Calculated properties

We ran r2SCAN on orthorhombic La$_{3}$N$_{2}$Sb in Pmmn, no. 59 and found that its lattice thermal conductivity in its best direction at 300 K by the Boltzmann equation in r2SCAN is 3.73 W/(m K). We ran r2SCAN+rVV10 on triclinic Ag$_{3}$CuSi$_{2}$Te$_{6}$ in P1, no. 1 (temperature: 300) and found that its lattice thermal conductivity in its best direction at 300 K by the Boltzmann equation in r2SCAN is 0.59 W/(m K), its mean lattice thermal conductivity with one isotope of each element at 300 K by the Boltzmann equation in r2SCAN is 0.54 W/(m K), its share of the heat-carrying phonons' scattering that is by four-phonon collisions at 300 K by the Boltzmann equation in r2SCAN is 27.5 %, its free path beyond which half of the heat is carried at 300 K by the Boltzmann equation in r2SCAN is 16.6 nm, its lattice thermal conductivity along a at 300 K by the Boltzmann equation in r2SCAN is 0.52 W/(m K) and its lattice thermal conductivity along b at 300 K by the Boltzmann equation in r2SCAN is 0.54 W/(m K). When trigonal BaCu$_{2}$GeSe$_{4}$ in P3$_{1}$21, no. 152 is calculated with r2SCAN+rVV10, the lattice thermal conductivity in its best direction at 300 K by the Boltzmann equation in r2SCAN is 1.69 W/(m K). When FeSe2 in Pa-3 (temperature: 300) is calculated with r2SCAN, the lattice thermal conductivity in its best direction at 300 K by the Boltzmann equation in r2SCAN is 19.60 W/(m K), the mean lattice thermal conductivity with one isotope of each element at 300 K by the Boltzmann equation in r2SCAN is 23.61 W/(m K), the share of the heat-carrying phonons' scattering that is by four-phonon collisions at 300 K by the Boltzmann equation in r2SCAN is 4.0 %, the free path beyond which half of the heat is carried at 300 K by the Boltzmann equation in r2SCAN is 36.2 nm, the lattice thermal conductivity along a at 300 K by the Boltzmann equation in r2SCAN is 19.60 W/(m K) and the lattice thermal conductivity along b at 300 K by the Boltzmann equation in r2SCAN is 19.60 W/(m K). In the lab, FeSe2 (Pnnm) shows a thermal conductivity of 7.96 W/(m K) (polycrystal, 99.7% dense, 300 K, less the electrons' part, laser flash). We ran r2SCAN+rVV10 on GaGe2SbTe6 in P312 and found that its lattice thermal conductivity in its best direction at 300 K by the Boltzmann equation in r2SCAN is 1.53 W/(m K). We ran r2SCAN+rVV10 on SrWN3 in P21/c (temperature: 300, grain: 20) and found that its lattice thermal conductivity in its best direction at 300 K by the Boltzmann equation in r2SCAN is 3.19 W/(m K), its mean lattice thermal conductivity with one isotope of each element at 300 K by the Boltzmann equation in r2SCAN is 2.21 W/(m K), its share of the heat-carrying phonons' scattering that is by four-phonon collisions at 300 K by the Boltzmann equation in r2SCAN is 11.2 %, its free path beyond which half of the heat is carried at 300 K by the Boltzmann equation in r2SCAN is 11.7 nm, its lattice thermal conductivity along a at 300 K by the Boltzmann equation in r2SCAN is 1.98 W/(m K) and its lattice thermal conductivity along b at 300 K by the Boltzmann equation in r2SCAN is 1.53 W/(m K). We ran r2SCAN on tetragonal ordered BeSn$_{0.5}$Ge$_{0.5}$P$_{2}$ in I-42m, no. 121 and found that its lattice thermal conductivity in its best direction at 300 K by the Boltzmann equation in r2SCAN is 48.21 W/(m K) and its rise in the lattice thermal conductivity in r2SCAN at 300 K with one isotope of each element is 17.3 %. When tetragonal Ga$_{2}$SiTe in I-42d, no. 122 (temperature: 300) is calculated with r2SCAN+rVV10, the lattice thermal conductivity in its best direction at 300 K by the Boltzmann equation in r2SCAN is 12.76 W/(m K), the mean lattice thermal conductivity with one isotope of each element at 300 K by the Boltzmann equation in r2SCAN is 12.65 W/(m K), the share of the heat-carrying phonons' scattering that is by four-phonon collisions at 300 K by the Boltzmann equation in r2SCAN is 9.4 %, the free path beyond which half of the heat is carried at 300 K by the Boltzmann equation in r2SCAN is 160.6 nm, the lattice thermal conductivity along a at 300 K by the Boltzmann equation in r2SCAN is 12.76 W/(m K) and the lattice thermal conductivity along b at 300 K by the Boltzmann equation in r2SCAN is 12.76 W/(m K). When cubic BeS$_{4}$Zn$_{3}$ in P-43m, no. 215 (temperature: 300) is calculated with r2SCAN, the lattice thermal conductivity in its best direction at 300 K by the Boltzmann equation in r2SCAN is 18.03 W/(m K), the mean lattice thermal conductivity with one isotope of each element at 300 K by the Boltzmann equation in r2SCAN is 19.40 W/(m K), the share of the heat-carrying phonons' scattering that is by four-phonon collisions at 300 K by the Boltzmann equation in r2SCAN is 8.9 %, the free path beyond which half of the heat is carried at 300 K by the Boltzmann equation in r2SCAN is 160.6 nm, the lattice thermal conductivity along a at 300 K by the Boltzmann equation in r2SCAN is 18.03 W/(m K) and the lattice thermal conductivity along b at 300 K by the Boltzmann equation in r2SCAN is 18.03 W/(m K). When orthorhombic La$_{3}$NS$_{3}$ in Pnma, no. 62 is calculated with r2SCAN, the lattice thermal conductivity in its best direction at 300 K by the Boltzmann equation in r2SCAN is 3.61 W/(m K). When Be4TeS3 in I-42m (temperature: 300) is calculated with r2SCAN+rVV10, the lattice thermal conductivity in its best direction at 300 K by the Boltzmann equation in r2SCAN is 40.33 W/(m K), the mean lattice thermal conductivity with one isotope of each element at 300 K by the Boltzmann equation in r2SCAN is 45.15 W/(m K), the share of the heat-carrying phonons' scattering that is by four-phonon collisions at 300 K by the Boltzmann equation in r2SCAN is 3.5 %, the free path beyond which half of the heat is carried at 300 K by the Boltzmann equation in r2SCAN is 246.3 nm, the lattice thermal conductivity along a at 300 K by the Boltzmann equation in r2SCAN is 40.33 W/(m K) and the lattice thermal conductivity along b at 300 K by the Boltzmann equation in r2SCAN is 40.33 W/(m K). We ran r2SCAN on tetragonal lanthanum arsenate in I4$_{1}$/amd, no. 141 (temperature: 300) and found that its lattice thermal conductivity in its best direction at 300 K by the Boltzmann equation in r2SCAN is 11.74 W/(m K), its mean lattice thermal conductivity with one isotope of each element at 300 K by the Boltzmann equation in r2SCAN is 9.19 W/(m K), its share of the heat-carrying phonons' scattering that is by four-phonon collisions at 300 K by the Boltzmann equation in r2SCAN is 6.0 %, its free path beyond which half of the heat is carried at 300 K by the Boltzmann equation in r2SCAN is 31.7 nm, its lattice thermal conductivity along a at 300 K by the Boltzmann equation in r2SCAN is 7.90 W/(m K) and its lattice thermal conductivity along b at 300 K by the Boltzmann equation in r2SCAN is 7.90 W/(m K).